First-principles data

formula & symmetry & case & theory & result & observed \\
\hline
Hf3ZrIn2C2 & P-3m1 & - & r2SCAN & electronic DOS in a window of about ±0.4 eV centered on the Fermi energy 0.275 states/eV per atom & - \\
USbBi & P4/nmm & +1.2% biaxial strain in the (001) plane & SCAN+rVV10 & electronic DOS in a window of about ±0.4 eV centered on the Fermi energy 2.240 states/eV per atom; maximum local spin moment 2.412 μB & - \\
Hf$_4$Co$_7$Si$_6$ & Im$\bar{3}$m & Al-for-Co substitution (Al$_{Co}$) (6-fold site), 1 in 14 & HSE06 & electronic DOS in a window of about ±0.4 eV centered on the Fermi energy 0.396 states/eV per atom & - \\
ZrPt$_8$ & I4/mmm & - & r²SCAN+SOC & electronic DOS in a window of about ±0.4 eV centered on the Fermi energy 0.815 states/eV per atom & - \\
Ta2AsP & Imm2 & Imm2 order with 50% unlike pairs & PBEsol & electronic DOS in a window of about ±0.4 eV centered on the Fermi energy 0.210 states/eV per atom; total energy with respect to the Imm2 configuration with 17% unlike-atom pairs -2.919 meV per atom & - \\
TaMoCo5Pt & C2 & - & PBEsol & electronic DOS in a window of about ±0.4 eV centered on the Fermi energy 0.837 states/eV per atom; near-E$_F$ spin polarization -9.29 %; maximum local spin moment 0.521 μB; relative energy E$_{rel}$ (reference: Amm2 ordering) -2.483 meV per atom & - \\
6H-BaFeO$_3$ & P6$_3$/mmc & Cl-for-O substitution (Cl$_{O}$) (site 2 of 2), 1 in 18 & vdW-DF & electronic DOS in a window of about ±0.4 eV centered on the Fermi energy 0.288 states/eV per atom; near-E$_F$ spin polarization -92.21 %; net spin magnetisation per cell 18.99 μB; maximum local spin moment 3.545 μB & - \\
Ca$_2$AgAl$_7$ & P$\bar{4}$m2 & Cd-for-Ag substitution (Cd$_{Ag}$), 1 in 4 & SOGGA & electronic DOS in a window of about ±0.4 eV centered on the Fermi energy 0.264 states/eV per atom & - \\
HfTa$_2$VC$_3$ & R3m & neutral Ta vacancy (Vac$_{Ta}$) (site 1 of 2), 28-atom cell & HSE06 & electronic DOS in a window of about ±0.4 eV centered on the Fermi energy 0.301 states/eV per atom & - \\
In$_4$Ga$_2$N$_5$As & P3m1 & - & HSE06 & electronic DOS in a window of about ±0.4 eV centered on the Fermi energy 0.097 states/eV per atom & - \\
Al$_3$P$_2$As & C2/m & Immm order & LAK & electronic DOS in a window of about ±0.4 eV centered on the Fermi energy 0.258 states/eV per atom & - \\
V3Pd5 & Cmmm & Nb substituting for V (next to 8 Pd and 4 V), 1 in 12 & HSE12s & electronic DOS in a window of about ±0.4 eV centered on the Fermi energy 0.696 states/eV per atom & - \\
cubic perovskite ScRh$_3$B & - & neutral native Rh interstitial (Rh$_{i}$), 35-atom cell & r2SCAN & electronic DOS in a window of about ±0.4 eV centered on the Fermi energy 0.539 states/eV per atom & - \\
InB$_5$N$_4$P$_2$ & P$\bar{6}$m2 & - & HSE06 & electronic DOS in a window of about ±0.4 eV centered on the Fermi energy 0.068 states/eV per atom & - \\
FeCo$_{10}$Ni & Pmm2 & at 15 GPa & r2SCAN & electronic DOS in a window of about ±0.4 eV centered on the Fermi energy 0.743 states/eV per atom; near-E$_F$ spin polarization -65.60 %; maximum local spin moment 2.629 μB & - \\
FePdNi$_6$ & P$\bar{6}$m2 & Pt-for-Ni substitution (Pt$_{Ni}$) (site 1 of 2), 1 in 18 & r2SCAN & electronic DOS in a window of about ±0.4 eV centered on the Fermi energy 1.012 states/eV per atom; near-E$_F$ spin polarization -70.22 %; net spin magnetisation per cell 23.25 μB; maximum local spin moment 3.267 μB & - \\
La$_2$CoNi & P$\bar{3}$m1 & 1 + 1 superlattice & AM05 & electronic DOS in a window of about ±0.4 eV centered on the Fermi energy 0.801 states/eV per atom & - \\
orthorhombic LuNiO$_3$ & - & +4.5% shear strain between [010] and [100] & r2SCAN & electronic DOS in a window of about ±0.4 eV centered on the Fermi energy 0.136 states/eV per atom; near-E$_F$ spin polarization 98.83 %; maximum local spin moment 0.976 μB; strain energy per atom 7.229 meV per atom; τ 5.058 GPa & LuNiO3 (Pnma): ordered moment = 1.4 μB (for Ni, the larger of two Ni sites' moments, at 2 K, by neutron diffraction, on a powder) \\
InSnSb & R3m & Pt-for-In substitution (Pt$_{In}$) (site 1 of 2), 1 in 8 & r2SCAN & electronic DOS in a window of about ±0.4 eV centered on the Fermi energy 0.375 states/eV per atom & - \\
Ag$_5$In$_4$ & P$\bar{1}$ & neutral Ag vacancy (V$_{Ag}$) (next to 6 Ag and 6 In), 36-atom cell & PBEsol & electronic DOS in a window of about ±0.4 eV centered on the Fermi energy 0.337 states/eV per atom & - \\
La$_2$PtSi$_2$Ge & Pmm2 & - & AM05 & electronic DOS in a window of about ±0.4 eV centered on the Fermi energy 0.504 states/eV per atom & - \\
Al$_3$Se$_2$S$_2$ & C2/m & - & SG4 & electronic DOS in a window of about ±0.4 eV centered on the Fermi energy 0.194 states/eV per atom & - \\